r²SCAN and r²SCAN+rVV10 run on epsilon-GaTe (space group P-6m2) (remark: signs depend on the cell's orientation) finished: ionic contribution to the Pockels coefficient r22 = -0.08 pm/V
r²SCAN with HSE06 band edges run on rock-salt CaS (space group Fm-3m), interstitial S, in the growth that favours it most finished: formation energy (EF = Eg/2) = 2.11 eV
LAK run on Sr2Hf3S8 (space group C2/m) finished: theoretical widest band gap in the vicinity of the Fermi level = 2.280 eV, theoretical gap between the highest occupied and lowest unoccupied levels = 2.280 eV
DFT-LDA run on AsTe2 (space group C2/m), +1.5% shear strain between [001] and [010] (remark: without LO-TO splitting) finished: highest optical phonon frequency at Γ = 195 1/cm
SG4 run on linzhiite (FeSi2), -1.6% biaxial strain in the (001) plane (remark: without LO-TO splitting) finished: highest optical phonon frequency at Γ = 554 1/cm
r²SCAN+rVV10 run on PdPtSb2Se2 (space group P2_1) finished: net magnetic moment μ = 0.00 Bohr magnetons per atom
r2SCAN meta-GGA run on Sr2Cu4GeSi3 (space group P-4m2) finished: wavelength of the dip in reflectivity = 450 nm, reflectance at the dip minimum = 28 %
DD-PBE0 run on Rb2HgTe (space group Fm-3m), on the lattice of K2HgTe finished: theoretical minimum direct energy gap = 2.786 eV
r²SCAN+rVV10 run on Bi2Te2S (space group P2_1/m) finished: bulk-to-shear modulus ratio = 2.90, speed of sound (longitudinal) = 2.66 km/s, transverse speed of sound = 1.29 km/s, average acoustic velocity = 1.45 km/s, T_Debye = 136 K, glass limit of κ_lat = 0.29 W/m-K
r2SCAN meta-GGA run on Ni2SnGe (space group P-6m2) finished: CIELAB lightness L* = 81, a* coordinate in CIELAB color space = -6, CIE b* = 9, C* = 11
r²SCAN+rVV10 shifted to the HSE06 gap run on LaScSe3 (space group Pnma) finished: n∞ = 2.98, clamped-ion dielectric permittivity ε(∞) = 8.90, refractive index at 589 nm = 3.57, long-wavelength refractive-index anisotropy = 0.048, double refraction for 589 nm light = 0.301, lowest photon energy with direct absorption coefficient α_dir ≥ 1 μm⁻¹ = 1.90 eV
r2SCAN meta-GGA run on Cu3Si (space group P6_3/mmc) finished: real dielectric function ε1(633 nm) = 1.8, imaginary permittivity ε″ at 633 nm = 11
r2SCAN meta-GGA run on Cu2MgIn2S5 (space group Cm) finished: formation energy from the elements = -0.82 eV atom⁻¹
MACE-MPA-0 (machine-learned potential) run on VMo3Ru4 (space group P-6m2) finished: softest optical mode frequency at q = 0 (negative if unstable) = 38.94 1/cm
r2SCAN meta-GGA run on Ba2Sn3 (space group Cmce) finished: imaginary part of the interband dielectric function at 0.5 eV = 44, imaginary part of the interband dielectric function at 0.75 eV = 27, imaginary part of the interband dielectric function at 1 eV = 18, imaginary part of the interband dielectric function at 1.25 eV = 14, imaginary part of the interband dielectric function at 1.5 eV = 16, imaginary part of the interband dielectric function at 2 eV = 17
G0W0 from PBEsol run on beta-brass (CuZn), start: PBEsol finished: excited-electron lifetime at 2 eV from one-shot GW on top of PBEsol = 22.4 fs, inelastic mean free path λ for electrons at 2 eV from one-shot GW with a PBEsol starting point = 23.6 nm, quasihole lifetime at 2 eV from one-shot GW on top of PBEsol = 15.8 fs, hole IMFP at 2 eV from PBEsol-based G0W0 = 10.0 nm, inelastic mean free path λ for electrons at 5 eV from one-shot GW with a PBEsol starting point = 6.0 nm
r2SCAN meta-GGA run on Mo2C (space group Pbcn) finished: avg. on-site spring constant k of Mo = 250 N/m, avg. on-site spring constant k of C = 271 N/m
r2SCAN meta-GGA run on Ti4Mo (space group I4/m) finished: EFG tensor eigenvalue Vzz for Ti = 1.30 ×10²¹ V/m², Ti quadrupolar asymmetry parameter ηQ = 0.69, magnitude of the Ti quadrupole coupling constant = 7.78 MHz, highest ν_NQR(Ti) = 1.58 MHz, EFG tensor eigenvalue Vzz for Mo = -3.20 ×10²¹ V/m², Mo quadrupolar asymmetry parameter ηQ = 0.46
r2SCAN meta-GGA run on Ti3Cu2Ga4 (space group C2/m) finished: imaginary part of the interband dielectric function at 3 eV = 13, imaginary part of the interband dielectric function at 5 eV = 18
r²SCAN with spin–orbit coupling run on FeBr3 (space group R-3) finished: magnetocrystalline anisotropy K = -0.12 MJ/m³, magnetic anisotropy ΔE = -0.084 meV per magnetic atom
r2SCAN meta-GGA run on ThRhGa (space group P-62m), dilute As solute (remark: it replaces Ga; with a chemical potential of -0.87 eV for the replaced atom) finished: solution energy referenced to the solute's elemental chemical potential = -1.45 eV
r2SCAN meta-GGA run on ZnSe, carbon incorporated on the zinc sublattice (CZn), 1 in 16 finished: a = 5.641 Å, avg. dopant–NN distance (4 neighbors) = 2.309 Å, relative change in mean atomic volume = -1.262 %
PET-MAD-S 1.6 (machine-learned potential) run on Rb2HfBrI5 (space group I4mm) finished: formation energy from the elements = -1.63 eV atom⁻¹
r2SCAN meta-GGA run on MgCd2Se3 (space group Cc) finished: theoretical bandgap = 1.74 eV
HSE06+D3(BJ) run on C14H10N4O4 (space group P-1), -2.4% uniaxial strain along [100] finished: mean atomic volume = 10.5 A^3/atom [experiment: unstrained C14H10N4O4 (P-1): volume = 10.53 Å³/atom (298 K, diffraction)]
r2SCAN meta-GGA run on AlB2-type HfB2, +3% uniaxial strain along [1-100] finished: DOS within ~0.2 eV of EF = 0.105 states/eV per atom, strain-induced change in total energy = 15.26 meV atom⁻¹, longitudinal stress in uniaxial tension (+) or compression (−) = 16.04 GPa
DD-RSH-CAM run on Mg2ZnO3 (space group P-3m1), hydrogen interstitial (H(i)) finished: E(+/−) - E_VBM = 5.62 eV, E_CBM - E(+/−) = 1.09 eV
HISS run on β-MoNi4 finished: theoretical bandgap = 0.00 eV [experiment: band gap = 0 eV (metallic, no gap)]
DD-RSH-CAM run on B1 AlN, nitrogen vacancy (VN) finished: E(0/−) - E_VBM = 5.35 eV, E_CBM - E(0/−) = 1.43 eV
r²SCAN with spin–orbit coupling run on Ba2BiInO6 (space group Fm-3m), holes (remark: The undoped crystal's own electrons and holes change the coefficient by 10 μV/K or more up to 10¹⁹ per cm³ at 300 K, up to 10²⁰ at 600 K and up to 10²¹ at 900 K, and the second set's often at heavier doping and lower temperature too. Those values, of which some even have their sign reversed, hang on the gap, and on giving electrons and holes the same relaxation time. r2SCAN usually makes a gap too narrow. HSE06 gives these bands a gap of 0.89 eV) finished: thermopower S with 1e+18 carriers/cm³ at 900 K = -73 uV/K, thermopower S with 1e+19 carriers/cm³ at 900 K = -66 uV/K, thermopower S with 1e+20 carriers/cm³ at 900 K = 35 uV/K, thermopower S with 1e+21 carriers/cm³ at 900 K = 252 uV/K
r²SCAN+rVV10 run on Na3Ac2NpTe6 (space group C2/m) finished: me* = 0.48 m₀
HSE06 hybrid DFT run on iridarsenite (IrAs2), on the r2SCAN structure finished: theoretical direct band gap = 1.58 eV